First-principles data

CdPb3Se2STe [Cm] was studied in DFT (PBEsol), where its wavenumber of the lowest-lying optical phonon at the Brillouin zone centre (negative if imaginary) equals 28.89 cm⁻¹.

RbSn3Sb3 [Pnma] (temperature: 900, bands: hse06, carriers: electrons, doping: 19) was studied in strained cells' levels (r2SCAN, without spin-orbit coupling), where its electron deformation potential equals 1.9 eV.

Within DFT (r2SCAN), MgB7 (magnesium heptaboride) [Imma] is found to have an E_hull of 0.0 meV per atom, a cohesive energy of the solid of 5.79 eV atom⁻¹ and a mass per unit volume of 2.64 g/cm3. Measurements on it find a density of 2.59 g/cm³ (MgAlB14 type, powder).

rhombohedral potassium iodate [R3m] was studied in r2SCAN+rVV10, where its lattice parameter a equals 6.197 Å and its cell parameter along the c axis equals 7.762 Å.

Within Boltzmann equation in the hybrid HSE06, with O's mass set to 64, Rh2UO6 [P42/mnm] (temperature: 300, mass of: O, mass: 64.0) is found to have a wave-like tunneling fraction of κ_L at 300 K from the HSE06 Boltzmann transport equation with one element's atomic mass altered of 1.69 %, a Γ_4ph/Γ_total of heat-carrying modes (300 K, BTE, HSE06, modified mass for one element) of 4.0 %, a 50% heat accumulation mean free path Λ_50 at 300 K from the Boltzmann transport equation (HSE06, mass substitution on one element) of 63.3 nm, an a-axis lattice thermal conductivity at 300 K (BTE, HSE06, atomic mass of one element modified) of 16.82 W/mK, a BTE-calculated LTC along the b axis at 300 K using the HSE06 hybrid functional with one element assigned a different mass of 16.82 W/mK and a κ_ph parallel to c at 300 K from the Peierls–Boltzmann equation at the HSE06 level, with one element assigned a different mass of 22.35 W/mK.

La2Ru12As7 [P-6] was studied in DFT (r2SCAN), where its ΔH_f equals -0.5 eV atom⁻¹.

KAgCO3 (silver potassium carbonate) [Ibca] (calculated at 300 K) was studied in DFT (r2SCAN), where its median mean free path of heat carriers equals 11 nm and its median v_g of heat-carrying phonons equals 1.7 km/s.

Within SevenNet-l3i5 (machine-learned potential), Rb2PdF5 [P4/mmm] ((100)-plane biaxial strain: -2.4%) (remark: without LO-TO splitting) is found to have a highest optical phonon frequency at Γ of 470 cm⁻¹.

CaTi(PO4)2 [C2/m] was studied in r2SCAN shifted to the HSE06 gap, where its refractive index for 589 nm light polarised parallel to the b-axis equals 1.82, its n at 589 nm along the indicatrix axis 22° from the crystallographic c axis equals 1.83 and its refractive index at 589 nm in a direction 23° from the a axis equals 1.90.

BaSr3Au4 [Im-3m] was studied in DFT (r2SCAN), where its DOS at E_F equals 0.69 per eV per atom.

LiO [P63/mmc] (started as wurtzite) was studied in SevenNet-l3i5 (machine-learned potential), where its average volume per atom equals 10 Å3/atom.

AlSb (aluminium antimonide) [F-43m] ((111)-plane biaxial strain: +1%) was studied in PBEsol on HSE06 bands + spin-orbit coupling, where its 300 K electron mobility averaged over x, y and z equals 586.4 cm2/V·s, its mean μ_e in the strained plane at 300 K equals 793.1 cm2/V·s, its μ_e at 300 K (⊥ strained plane) equals 172.9 cm2/V·s, its directionally averaged hole mobility at 300 K equals 752.5 cm2/V·s, its ⟨μ_h⟩ in the strained plane (300 K) equals 436.5 cm2/V·s and its out-of-plane hole mobility at 300 K (normal to the strain plane) equals 1385 cm2/V·s. In the lab, unstrained AlSb (ZnS type, F-43m) shows an electron mobility of 200 cm²/(V s). In the lab, unstrained AlSb (zincblende, F-43m) shows a hole mobility of 400 cm²/(V s) (300 K).

Within DFT (r2SCAN), ScHf2Ru4Al [R-3m] is found to have a R(450 nm) of 45 %, a R(550 nm) of 45 %, a R(633 nm) of 40 % and a R(650 nm) of 40 %.

Pnma Co2Si(100) on Pnma SrZnO2(100) was studied in r2SCAN+rVV10, where its minimum atom–atom distance between film and substrate equals 1.71 Å and its interface dipole barrier equals 1.85 eV.

Within DFT (r2SCAN), VPd3 [P63/mmc] is found to have a highest spin moment in any atom-centred sphere of 1.70 μ_B.

Within DFT (r2SCAN), CrFe4Al3 [P4/mmm] is found to have a highest spin moment in any atom-centred sphere of 2.46 μ_B.

Within DFT (PBEsol), SrCu3Si2 [P6/mmm] is found to have a wavenumber of the lowest-lying optical phonon at the Brillouin zone centre (negative if imaginary) of 95.01 cm⁻¹, a basal-plane ρ_e-ph at 300 K of 19.96 μΩ-cm, a phonon-limited resistivity along the c axis at 300 K of 12.12 μΩ-cm, a total EPC strength λ of 0.473 and an electronic MFP λ_e (T = 300 K) of 7.378 nm.

Fe2Rh6B [Fm-3m] was studied in DFT (r2SCAN), where its R(450 nm) equals 68 %, its R(550 nm) equals 71 %, its R(633 nm) equals 72 % and its R(650 nm) equals 71 %.

Within r2SCAN+rVV10, Na–O–Si glass (16.7 at.% Na, 58.3 at.% O and 25 at.% Si) (remark: a learned potential made the glass; this method failed its lab check; its conductivities tend to be low) is found to have a κ_AF at 300 K of 0.748 W/mK and a thermal diffusivity a (T = 300 K) of 0.384 mm²/s.

Within DFT (r2SCAN), Sc5Pd4Pt [P4/mmm] (remark: metallic, and in good metals electrons carry most of the heat) is found to have a ratio of bulk modulus to shear modulus of 3.02, a P-wave velocity V_P of 4.82 km/s, a transverse elastic wave velocity v_t of 2.31 km/s, a v_m of 2.60 km/s, a Θ_D of 296 K and a κ_ph,min of 0.77 W/mK.

Within DFT-LDA, RbCu3SSe [P3m1] is found to have a calculated E_g^dir of 1.461 eV.

Within hybrid DFT (HSE06), CaAgZnSi2 [I-4m2] is found to have a wavenumber of the lowest-lying optical phonon at the Brillouin zone centre (negative if imaginary) of 93.15 cm⁻¹.

The point defect V_{S} in Sb8Se9S3 [P-1] (Wyckoff site 2i, x = 0.18, y = 0.94, z = 0.12) was studied in DD-RSH-CAM (remark: further charges may be stable), where its trap level E_t − E_v (+2/0) equals 1.01 eV, its trap depth E_c − E_t (+2/0) equals 0.43 eV, its trap level E_t − E_v (0/-2) equals 1.09 eV and its trap depth E_c − E_t (0/-2) equals 0.35 eV.

Ti6SnN [R-3m] was studied in DFT (r2SCAN), where its abs. cross section per particle volume (small sphere in water, 400–700 nm) equals 15 μm²/μm³ and its abs. cross section per particle volume (small sphere in water, 700–1350 nm) equals 3.9 μm²/μm³.

C11H6F5NO2 [P-1] was studied in r2SCAN+rVV10, where its electron effective mass m* equals 2.00 mₑ.

C6H8N2O2S [P-1] was studied in r2SCAN+rVV10, where its average volume per atom equals 9 Å3/atom. Experiment gives it a volume of 10.24 Å³/atom (295 K, diffraction).

Within r2SCAN+rVV10, Hg3Se2Cl2 [I213] is found to have a Hg root mean square displacement (1D RMSD) at 0 K of 0.045 Å, a Se root mean square displacement (1D RMSD) at 0 K of 0.047 Å and a Cl root mean square displacement (1D RMSD) at 0 K of 0.067 Å.

Within r2SCAN+rVV10, (ClO2)RhF5 [P21/c] is found to have a Rh local moment of 0.54 μ_B.

Ba3Si2P4 [C2/c] was studied in r2SCAN+rVV10, where its effective mass of holes at 2° to the a-axis equals 0.95 mₑ, its hole effective mass at 2 degrees from the direction perpendicular to the ab plane equals 1.8 mₑ and its hole effective mass along the b axis equals 1.9 mₑ.

K3TaO4 [I-42m] was studied in r2SCAN shifted to the HSE06 gap, where its refractive index n (λ → ∞) equals 1.60, its electronic part of the relative permittivity (ε_el) equals 2.55, its real refractive index (589 nm) equals 1.62, its long-wavelength Δn equals 0.002, its Δn(589 nm) equals 0.002 and its Abbe value equals 44.

Ca2Al2Sn2O9 [Pbcn] was studied in DFT (r2SCAN), where its total (electronic + ionic) dielectric constant equals 9.

CuCrO4 (cupric chromate) [Imma] was studied in r2SCAN+rVV10, where its average volume per atom equals 12 Å3/atom.